First-principles data

[HSE06] InGaZnO4 (indium gallium zinc oxide) (space group P2/m), lithium-lithium pair (LiZn–LiZn), an ordered alloy (remark: the host may rearrange around Li_Zn–Li_Zn(+1); a lower state of Li_Zn–Li_Zn(+1) may be missing; the host may rearrange around Li_Zn–Li_Zn(0)): (0/1+) donor level above the valence band = 0.39 eV, (0/1+) donor level below the conduction band = 2.59 eV
[r2SCAN with HSE06 band edges] AuAl2 on AlGaAs2(001) (remark: this method failed a lab check: a barrier's change between two contacts on one III–V crystal; this method failed a lab check: a barrier's change between two nitrides or other such compounds on Si or Ge): Schottky barrier height for electrons = 1.13 eV, Schottky barrier height for holes = 0.609 eV
[r2SCAN+U] Co2Nb2O7 (space group C2/m): E_above_hull = 84 meV/atom, crystallographic density D_x = 4.69 g cm⁻³
[HSE06] PbSnS2 (space group R3m): crystallographic density D_x = 5.994 g cm⁻³, mean nearest-neighbour distance = 2.753 angstrom, lattice parameter a = 4.052 angstrom, cell length c = 22.80 angstrom, first-shell ⟨d⟩ at the S site = 2.902 angstrom [experiment: PbSnS2 (teallite, Pnma): density = 6.48 g/cm³ (from X-ray cell)]
[r2SCAN] monoclinic gallium sesquioxide: ΔE_f = -2.1 eV atom⁻¹ [experiment: formation enthalpy = -1089 kJ/mol (298 K, Kubaschewski thermochemical tables)]
[r2SCAN] In5Al (space group Cm): avg. Bader charge (In) = -0.05 e, avg. Bader charge (Al) = 0.27 e
[r2SCAN] Gd2Ni2Sn (space group Cmmm), 155Gd Mössbauer spectrum: Gd isomer shift relative to the SmPd3 source = 0.25 mm/s, Gd quadrupole interaction eQV_zz = -1.91 mm/s, gadolinium electric field gradient (V_zz) = -4.34 ×10²¹ V/m², η of the EFG at Gd = 0.57
[r2SCAN] CrNiPt2 (space group P4/mmm): average Bader volume of Cr = 9.4 Å³, average Bader volume of Ni = 10.6 Å³, average Bader volume of Pt = 17.3 Å³
[r2SCAN] MnNiAs (space group F-43m): magnetic polarization J = 1.06 T, spin polarization ratio at the Fermi level = 81 %
[r2SCAN] PtAu2 (space group P-3m1): bulk modulus = 191 GPa
[r2SCAN+D3(BJ)-ATM] ZrBrCl (space group P21/m), two-dimensional (2D) nanosheet, 1 layer: cleavage energy = 0.2 J/m2
[r2SCAN + spin-orbit coupling] Ti2VIr2CuAl2 (space group P-4m2): Cu orbital moment for magnetization along the c axis = 0.005 μ_B, Cu orbital moment for magnetization along the a axis = 0.006 μ_B
[r2SCAN+U] Cu4FeAl3O8 (space group R-3m): net spin moment = 0.0 μ_B/atom
[HSE06] KNi(SO4)2 (space group P-3): calculated smallest direct gap = 1.21 eV
[r2SCAN] NiAs-type IrSn (space group P63/mmc): electron–phonon coupling constant λ = 0.35, proportion of the total e-ph coupling strength λ carried by the three lowest-lying branches = 59 %, superconducting transition temperature = 0.00 K, T_c (anisotropic) = 0.00 K, renormalized Sommerfeld coefficient γ_0(1 + λ_ep) = 2.3 mJ/(K² mol of formula units), spin-summed Fermi-level DOS = 0.37 per eV per atom
[r2SCAN+rVV10 with HSE06 band edges] ordered CdSe0.8S0.2 (space group P3m1), selenium vacancy (VSe), site 1b at 1/3 2/3 0.82 (remark: further charges may be stable): zero-phonon line for hole capture in charge state +1 = 1.20 eV, lattice relaxation energy for hole capture by the +1 charge state = 0.47 eV, mean phonon energy ħω for hole capture at q = +1 = 8 meV, lower bound on the Huang–Rhys factor S for hole capture in charge state +1 = 62.0, classical hole capture barrier (q = +1) = 0.29 eV, peak photon energy emitted if hole capture by the +1 charge state is radiative = 0.73 eV
[PBEsol] CsCaInBr2Cl4 (space group C2): ΔE_f = -1.8 eV atom⁻¹
[r2SCAN+rVV10] C14H12N2O2 (space group Pc): bulk-to-shear modulus ratio = 2.81, P-wave velocity V_P = 3.47 km s⁻¹, sound velocity v_T (shear mode) = 1.70 km s⁻¹, average sound speed v_avg = 1.91 km s⁻¹, Θ_D = 270 K, κ_min = 0.86 W/m·K
[r2SCAN] La2NiAl10 (space group I4/mmm): atomic volume = 20 Å³ per atom
[r2SCAN+rVV10 with HSE06 band edges] zirconia(100) [P42/nmc]/zinc sulfide (100) [F-43m]: valence-band edge of the film above that of the substrate = -2.24 eV, conduction-band edge of the film above that of the substrate = 0.05 eV
[r2SCAN+rVV10] Ba2CaBi2 (space group Cmc21), at 600 K: median mean free path of heat carriers = 9.7 nm, median group velocity of heat-carrying phonons = 1.3 km s⁻¹, median lifetime of the phonons responsible for heat conduction = 7.2 ps
[r2SCAN] Ti2GeN (space group P63/mmc): lattice parameter a = 3.029 angstrom, cell length c = 12.87 angstrom, crystallographic density D_x = 5.922 g cm⁻³, mean nearest-neighbour distance = 2.248 angstrom
[r2SCAN + spin-orbit coupling] MnNi12Sb3 (space group P4/mmm): spin magnetization μ₀M = 0.39 T
[r2SCAN+rVV10 with HSE06 band edges] As2Se3 (space group P-1): Fermi-level limit for hole doping measured upward from the top of the valence band = -0.48 eV